Calculated properties

PET-MAD-S 1.6 (machine-learned potential) predicts that VPd2 [Immm] (-0.8% [001] uniaxial strain) has a lowest Γ-point phonon frequency excluding acoustic modes (imaginary reported as negative) of 134.6 cm⁻¹. r2SCAN+rVV10 gives RaInSb [Pnma] an absorption cross section per particle volume (C_abs/V) for a small sphere immersed in water, 400 to 700 nm of 12 μm²/μm³ and an absorption cross section per particle volume (C_abs/V) for a small sphere immersed in water, 700 to 1350 nm of 4.2 μm²/μm³. r2SCAN+rVV10 gives Ag2Pd3Te8 [C2/m] a shortest Pd–Te bond length of 2.67 Å and a shortest Ag–Te bond length of 2.77 Å. OFR2 gives ilmenite-type MgGeO3 [R-3] a computed minimum vertical band gap of 4.190 eV. In experiments on MgGeO3 (Pbca), the optical gap is 5.68 eV (polycrystal, 295 K, diffuse reflectance). HSE06 with r2SCAN's spin-orbit shift predicts that WSeTe on WSe2 has a computed energy gap of WSe2 of 1.720 eV and a computed energy gap of WSeTe of 1.493 eV. r2SCAN with spin–orbit coupling gives conduction electrons in perovskite NaMgH3 a thermoelectric power at 600 K and a carrier density of 1e+18 cm⁻³ of -570 uV/K, a thermoelectric power at 600 K and a carrier density of 1e+19 cm⁻³ of -375 uV/K, a thermoelectric power at 600 K and a carrier density of 1e+20 cm⁻³ of -201 uV/K and a thermoelectric power at 600 K and a carrier density of 1e+21 cm⁻³ of -110 uV/K. r2SCAN with HSE06 band edges gives Nb3Ta/amorphous ZrO2 (remark: a learned potential made the glass; doubtful) an EF − Ev at the interface of 3.98 eV. DFT-r2SCAN gives Ta4CoP [I422] a density of electronic states at εF of 0.32 per eV per atom. DFT-HSE06 predicts that a neutral vacancy on the Sb sublattice (site 2 of 6) in InGa7Sb8 [Pmm2] (32-atom simulation cell) has a computed electronic gap between occupied and empty levels of 0.000 eV. r2SCAN+rVV10 shifted to the HSE06 gap gives K3NpS4 [P2/c] a static refractive index n(0) of 2.58, an electronic dielectric constant of 6.66, a refractive index at a wavelength of 589 nm of 2.47, an optical anisotropy Δn in the long-wavelength limit of 0.744, a birefringence (λ = 589 nm) of 1.644 and an optical absorption edge at 1 μm⁻¹ (direct transitions only) of 1.20 eV. DFT-HSE06 predicts that the Ag self-interstitial in Ag2SiO3 [P212121] has a (+/0) CTL above the VBM of 1.93 eV and a (+/0) CTL below the CBM of 0.09 eV. r2SCAN with HSE06 band edges predicts that Cl on O's site in Ag2Mo2O7 [P-1] (site 2i at 0.17 0.05 0.67, in equilibrium with the phases into which the crystal would decompose) has an E_form (EF at midgap) of 1.48 eV. vdW-DF3-opt2 gives HfNi5Al4 [P4/mmm] an average volume per atom of 13 Å^3/atom. DFT-r2SCAN gives the (10-10) surface of Rb2TiSi3O9 [P63/m] a surface energy σ of 0.9 J/m2. HSE06 with spin–orbit coupling predicts that conduction electrons in SrZn2WN4 [I-42m] has a thermoelectric power at 900 K and a carrier density of 1e+18 cm⁻³ of -663 uV/K, a thermoelectric power at 900 K and a carrier density of 1e+19 cm⁻³ of -466 uV/K, a thermoelectric power at 900 K and a carrier density of 1e+20 cm⁻³ of -275 uV/K and a thermoelectric power at 900 K and a carrier density of 1e+21 cm⁻³ of -114 uV/K. r2SCAN+rVV10 predicts that C15H12BrNO [P21] has a second-order elastic constant C11 of 32.4 GPa, a second-order elastic constant C12 of 5.2 GPa, a second-order elastic constant C13 of 6.2 GPa, a second-order elastic constant C22 of 15.5 GPa, a second-order elastic constant C23 of 13.4 GPa and a second-order elastic constant C33 of 16.1 GPa. strained cells' stresses (r2SCAN+rVV10) predicts that orthorhombic ZnAs (temperature: 900, bands: hse06, carriers: holes, doping: 19) has a longitudinal elastic stiffness given to AMSET of 136 GPa. DFT-PBEsol gives Ca2Mg2SnGe [Imma] a computed band gap Eg of 0.0 eV. GW (G₀W₀@r2SCAN) gives Ga2Se3 [I41md] (+2.4% biaxial strain parallel to (001)) a computed band gap Eg of 3.2 eV. Experiment gives unstrained Ga2Se3 (phase not stated) a band gap of 2.0 eV. DFT-r2SCAN gives a film of WRh3 on c-BN(001) an interfacial energy of 4.52 J/m2. DFT-r2SCAN gives LT-Mg2NiH4 a shear modulus G of 40.6 GPa, a modulus of elasticity of 98.6 GPa, a transverse contraction ratio of 0.22, a theoretical density of 2.77 g cm⁻³, a bulk modulus B of 57.2 GPa and an elastic anisotropy index Aᵁ of 0.16. Experimentally, Mg2NiH4 (C2/c) has a density of 2.72 g/cm³. r2SCAN+U+rVV10 predicts that VCl2F2 [P2/c] has a DOS effective mass md* of the conduction band of 6.2 m_0, an effective density of states in the conduction band at room temperature of 3.9e+20 cm⁻³, an energy separation to the next conduction band of the same spin of 0.00 eV, an absolute energy difference between the majority- and minority-spin conduction band edges of 0.90 eV, a hole mass of 3.8 m_0 and a hole density-of-states effective mass of 3.9 m_0. DFT-r2SCAN gives KSrNb2O6F [Immm] a conduction-band effective mass along b of 0.39 m_0 and an electron effective mass along [100] of 0.39 m_0. r2SCAN+rVV10 shifted to the HSE06 gap predicts that Tl3Ac2UTe6 [C2/m] has a 589 nm refractive index along an indicatrix axis inclined at 21° to a of 2.92, an index of refraction at 23° to the b-axis for a wavelength of 589 nm of 2.99 and a refractive index n for 589 nm light polarised at 15° to the c axis of 2.99.